First-principles data

| formula | space group | functional | result | experimental value |
|---|---|---|---|---|
| Ca2In intermetallic | P-62m, hexagonal | DFT (PBEsol) | volume 31.8 Å³/atom | Ca2In (Pnma): volume = 32.53 Å³/atom (diffraction) |
| beryllium (Be) | P63/mmc, hexagonal | r2SCAN meta-GGA | absorption of a small sphere in water (400 to 700 nm) 12 μm²/μm³; absorption of a small sphere in water (700 to 1350 nm) 6.7 μm²/μm³ | - |